Calculated properties

- Br1 Ge1 Y1 (#164): r2SCAN+D4 volume 26.7 Å^3/atom
- Ta2 Tc3 Zr1 (#164): r2SCAN meta-GGA volume 16.4 Å^3/atom
- Fe3 Ni5 Zn2 (#123), biaxially strained by +1.5% in the (001) plane: PET-OMat-S (machine-learned potential) volume 11.7 Å^3/atom
- Al1 B2 P2 Sb1 (#156): DFT (PBEsol) volume 16.6 Å^3/atom
- O3-NaScO2, biaxially strained by +1% in the (0001) plane: r2SCAN meta-GGA volume 11.9 Å^3/atom; vs experimental value: unstrained NaScO2 (R-3m): volume 11.77 Å³/atom (diffraction)
- Zn2SO (P-4m2): PET-OMAD-S (machine-learned potential) volume 15.1 Å^3/atom
- Al1 Cs1 F5 Li1 (#187): r2SCAN meta-GGA volume 17.1 Å^3/atom
- scheelite LiGdF4: DFT (PBE) volume 12.8 Å^3/atom
- Ni1 Re1 V2 (#225), NSP calculation: r2SCAN meta-GGA volume 12.9 Å^3/atom
- ordered CuBr0.75Cl0.25 (#215): PET-OMAD-S (machine-learned potential) volume 20.9 Å^3/atom
- Li2NbS3 (P-1): r2SCAN meta-GGA volume 16.9 Å^3/atom
- Mg8 O16 Si1 Ti3 (#115): r2SCAN meta-GGA volume 10.2 Å^3/atom
- L1₂-ordered AgPt3: DFT (PBEsol) volume 15.3 Å^3/atom; vs experimental value: volume 14.83 Å³/atom (diffraction)
- Mg1 O6 Sr2 W1 (#87): r2SCAN meta-GGA volume 12.4 Å^3/atom
- F3 Sn1 (#148): r2SCAN meta-GGA volume 17.0 Å^3/atom
- Cl2 Cu1 Li1 (#12): r2SCAN+rVV10 volume 18.6 Å^3/atom